compound, space group, method, remark, result, experimental value
Gd2Mo4O15, P-1, r2SCAN, the magnetic order is undecided, largest atomic moment 6.88 μB; magnetisation 0.00 T; lead of parallel spins over the best other order 0.0 meV per magnetic atom, -
silver bismuth ruthenium fluoride Ag8Bi7RuF32, #139, r2SCAN0, the magnetic order is undecided, largest atomic moment 3.69 μB; magnetisation 0.08 T, -
bismuth nickel sulfide Bi2Ni9S8, #123, r2SCAN, -, largest atomic moment 0.39 μB; magnetisation 0.00 T; size of the spin polarisation at Fermi level 0.00 %; lead of parallel spins over the best other order -5 meV per magnetic atom, -
cobalt gallium germanide Co2GaGe, #225, r2SCAN, -, largest atomic moment 0.83 μB; magnetisation 0.36 T; size of the spin polarisation at Fermi level 27 %; lead of parallel spins over the best other order 50 meV per magnetic atom, -
FeCo2Ni, P4/mmm, r2SCAN, -, largest atomic moment 2.98 μB; magnetisation 1.88 T; size of the spin polarisation at Fermi level 64 %; lead of parallel spins over the best other order 163 meV per magnetic atom, -
Mg2Ni5Mn4Al2Ge5O24, #1, r2SCAN, -, largest atomic moment 3.93 μB; magnetisation 0.00 T; lead of parallel spins over the best other order -40.7 meV per magnetic atom, -
rhombohedral LaFeO3, -, r2SCAN+U, -, largest atomic moment 3.92 μB; magnetisation 0.00 T; lead of parallel spins over the best other order -252 meV per magnetic atom, "LaFeO3 (Pnma): ordered moment = 4.65 μB (for Fe, 43 K, neutron powder diffraction); LaFeO3 (orthoferrite (perovskite), Pnma): saturation magnetisation = 0.00829 T (298 K, weak net moment of canted antiferromagnet)"
yttrium oxide Y4O5, #108, r2SCAN, the magnetic order is undecided, largest atomic moment 0.09 μB; magnetisation 0.08 T, -